DFT results

Na4PuO5 (No. 87) / r2SCAN shifted to the HSE06 gap / refractive index at long wavelengths: 1.88 / electronic permittivity: 3.54 / refractive index at 589 nm: 1.93 / birefringence at long wavelengths: 0.120 / birefringence at 589 nm: 0.119 / Abbe number: 21
RbInS2 (No. 15) / r2SCAN+rVV10 shifted to the HSE06 gap / refractive index at long wavelengths: 2.06 / electronic permittivity: 4.24 / refractive index at 589 nm: 2.15 / birefringence at long wavelengths: 0.003 / birefringence at 589 nm: 0.012 / Abbe number: 16
TmPaSe4 (No. 12) / r2SCAN+rVV10 shifted to the HSE06 gap / refractive index at long wavelengths: 2.59 / electronic permittivity: 6.69 / refractive index at 589 nm: 2.89 / birefringence at long wavelengths: 0.360 / birefringence at 589 nm: 0.544 / onset of direct absorption at 1 per μm: 2.26 eV
C7H8O5 (No. 15) / r2SCAN+rVV10 shifted to the HSE06 gap / refractive index at long wavelengths: 1.62 / electronic permittivity: 2.62 / refractive index at 589 nm: 1.63 / birefringence at long wavelengths: 0.149 / birefringence at 589 nm: 0.157 / Abbe number: 55
CsRb2Sb2Cl9 (No. 164) / r2SCAN+rVV10 shifted to the HSE06 gap / refractive index at long wavelengths: 1.99 / electronic permittivity: 3.97 / refractive index at 589 nm: 2.13 / birefringence at long wavelengths: 0.005 / birefringence at 589 nm: 0.006 / Abbe number: 8.1
EuThF6 (No. 67) / r2SCAN shifted to the HSE06 gap / refractive index at long wavelengths: 1.55 / electronic permittivity: 2.41 / refractive index at 589 nm: 1.58 / birefringence at long wavelengths: 0.016 / birefringence at 589 nm: 0.021 / Abbe number: 28
Tl3PmAc2S6 (No. 12) / r2SCAN+rVV10 shifted to the HSE06 gap / refractive index at long wavelengths: 2.51 / electronic permittivity: 6.30 / refractive index at 589 nm: 2.68 / birefringence at long wavelengths: 0.007 / birefringence at 589 nm: 0.013 / Abbe number: 11
KMnCl2F (No. 123) / r2SCAN+U shifted to the HSE06 gap / refractive index at long wavelengths: 1.66 / electronic permittivity: 2.76 / refractive index at 589 nm: 1.68 / birefringence at long wavelengths: 0.084 / birefringence at 589 nm: 0.092 / Abbe number: 45
LaInO3 (lanthanum indium oxide) (No. 167) / r2SCAN shifted to the HSE06 gap / refractive index at long wavelengths: 2.05 / electronic permittivity: 4.19 / refractive index at 589 nm: 2.09 / birefringence at long wavelengths: 0.100 / birefringence at 589 nm: 0.104 / Abbe number: 34
Ce2Ti2SiO9 (C2/m) / r2SCAN+U shifted to the HSE06 gap / refractive index at long wavelengths: 2.05 / electronic permittivity: 4.21 / refractive index at 589 nm: 2.18 / birefringence at long wavelengths: 0.080 / birefringence at 589 nm: 0.083 / onset of direct absorption at 1 per μm: 2.06 eV
alpha-bismuth triselenide / r2SCAN+rVV10 shifted to the HSE06 gap / refractive index at long wavelengths: 4.06 / electronic permittivity: 16.5 / refractive index at 589 nm: 5.50 / birefringence at long wavelengths: 0.200 / birefringence at 589 nm: 1.030 / onset of direct absorption at 1 per μm: 1.26 eV [experiment: electronic permittivity 29 (single crystal, in the basal plane, infrared optics)]
PbSnAt4 (No. 10) / r2SCAN+rVV10 shifted to the HSE06 gap / refractive index at long wavelengths: 2.86 / electronic permittivity: 8.16 / refractive index at 589 nm: 3.36 / birefringence at long wavelengths: 0.009 / birefringence at 589 nm: 0.055 / onset of direct absorption at 1 per μm: 2.12 eV
Fr3Ge2Cl7 (No. 139) / r2SCAN+rVV10 shifted to the HSE06 gap / refractive index at long wavelengths: 2.12 / electronic permittivity: 4.49 / refractive index at 589 nm: 2.32 / birefringence at long wavelengths: 0.173 / birefringence at 589 nm: 0.313 / onset of direct absorption at 1 per μm: 1.88 eV
Mg3MoN4 (No. 31) / r2SCAN shifted to the HSE06 gap / refractive index at long wavelengths: 2.28 / electronic permittivity: 5.20 / refractive index at 589 nm: 2.37 / birefringence at long wavelengths: 0.028 / birefringence at 589 nm: 0.032 / Abbe number: 19
AgScSnSeS2 (No. 63) / r2SCAN shifted to the HSE06 gap / refractive index at long wavelengths: 3.17 / electronic permittivity: 10.0 / refractive index at 589 nm: 4.48 / birefringence at long wavelengths: 0.188 / birefringence at 589 nm: 1.356 / onset of direct absorption at 1 per μm: 2.10 eV
MgCd2P2 (No. 164) / r2SCAN shifted to the HSE06 gap / refractive index at long wavelengths: 3.45 / electronic permittivity: 11.9 / refractive index at 589 nm: 4.35 / birefringence at long wavelengths: 0.215 / birefringence at 589 nm: 0.321 / onset of direct absorption at 1 per μm: 1.23 eV
C8H40N4O16P4 (P21/c) / r2SCAN+rVV10 shifted to the HSE06 gap / refractive index at long wavelengths: 1.53 / electronic permittivity: 2.35 / refractive index at 589 nm: 1.54 / birefringence at long wavelengths: 0.009 / birefringence at 589 nm: 0.009 / Abbe number: 86
Ac2SeSF2 (No. 164) / r2SCAN shifted to the HSE06 gap / refractive index at long wavelengths: 2.19 / electronic permittivity: 4.82 / refractive index at 589 nm: 2.28 / birefringence at long wavelengths: 0.047 / birefringence at 589 nm: 0.054 / Abbe number: 20
HoPS4 (I41/acd) / r2SCAN shifted to the HSE06 gap / refractive index at long wavelengths: 2.37 / electronic permittivity: 5.60 / refractive index at 589 nm: 2.48 / birefringence at long wavelengths: 0.051 / birefringence at 589 nm: 0.059 / Abbe number: 17
Ba5P2O2 (No. 69) / r2SCAN+rVV10 shifted to the HSE06 gap / refractive index at long wavelengths: 2.52 / electronic permittivity: 6.33 / refractive index at 589 nm: 2.86 / birefringence at long wavelengths: 0.033 / birefringence at 589 nm: 0.531 / onset of direct absorption at 1 per μm: 1.57 eV
PbCrReO6 (No. 149) / r2SCAN+U shifted to the HSE06 gap / refractive index at long wavelengths: 2.61 / electronic permittivity: 6.82 / refractive index at 589 nm: 3.16 / birefringence at long wavelengths: 0.051 / birefringence at 589 nm: 0.131 / onset of direct absorption at 1 per μm: 2.17 eV
K2AgAlH6 (No. 139) / r2SCAN shifted to the HSE06 gap / refractive index at long wavelengths: 2.09 / electronic permittivity: 4.38 / refractive index at 589 nm: 2.35 / birefringence at long wavelengths: 0.006 / birefringence at 589 nm: 0.022 / onset of direct absorption at 1 per μm: 2.23 eV
C13H10NO2P (No. 5) / r2SCAN+rVV10 shifted to the HSE06 gap / refractive index at long wavelengths: 1.78 / electronic permittivity: 3.17 / refractive index at 589 nm: 1.83 / birefringence at long wavelengths: 0.194 / birefringence at 589 nm: 0.217 / Abbe number: 22
TlPb2BrCl4 (No. 12) / r2SCAN shifted to the HSE06 gap + SOC / refractive index at long wavelengths: 2.25 / electronic permittivity: 5.05 / refractive index at 589 nm: 2.37 / birefringence at long wavelengths: 0.102 / birefringence at 589 nm: 0.139 / Abbe number: 13
RnF4 (radon(IV) fluoride) (No. 14) / r2SCAN+rVV10 shifted to the HSE06 gap / refractive index at long wavelengths: 1.78 / electronic permittivity: 3.16 / refractive index at 589 nm: 1.81 / birefringence at long wavelengths: 0.313 / birefringence at 589 nm: 0.337 / Abbe number: 30
SrCaPCl (No. 156) / r2SCAN+rVV10 shifted to the HSE06 gap / refractive index at long wavelengths: 2.13 / electronic permittivity: 4.55 / refractive index at 589 nm: 2.32 / birefringence at long wavelengths: 0.050 / birefringence at 589 nm: 0.116 / Abbe number: 6.2
Cs2KGaI4 (No. 10) / r2SCAN+rVV10 shifted to the HSE06 gap / refractive index at long wavelengths: 1.89 / electronic permittivity: 3.57 / refractive index at 589 nm: 1.96 / birefringence at long wavelengths: 0.016 / birefringence at 589 nm: 0.022 / Abbe number: 17
CdRhF5 (C2/c) / r2SCAN shifted to the HSE06 gap / refractive index at long wavelengths: 1.67 / electronic permittivity: 2.79 / refractive index at 589 nm: 1.70 / birefringence at long wavelengths: 0.043 / birefringence at 589 nm: 0.067 / Abbe number: 26
RbBa3BiO6 (No. 167) / r2SCAN shifted to the HSE06 gap / refractive index at long wavelengths: 1.98 / electronic permittivity: 3.91 / refractive index at 589 nm: 2.04 / birefringence at long wavelengths: 0.025 / birefringence at 589 nm: 0.032 / Abbe number: 19
BaZnCm2O5 (I4/mcm) / r2SCAN shifted to the HSE06 gap / refractive index at long wavelengths: 2.11 / electronic permittivity: 4.46 / refractive index at 589 nm: 2.16 / birefringence at long wavelengths: 0.024 / birefringence at 589 nm: 0.027 / Abbe number: 34
C6H7ClN2O2 (No. 2) / r2SCAN+rVV10 shifted to the HSE06 gap / refractive index at long wavelengths: 1.77 / electronic permittivity: 3.13 / refractive index at 589 nm: 1.83 / birefringence at long wavelengths: 0.505 / birefringence at 589 nm: 0.590 / Abbe number: 17
SeS (C2) / r2SCAN+rVV10 shifted to the HSE06 gap / refractive index at long wavelengths: 2.57 / electronic permittivity: 6.61 / refractive index at 589 nm: 2.92 / birefringence at long wavelengths: 0.507 / birefringence at 589 nm: 0.864 / onset of direct absorption at 1 per μm: 2.47 eV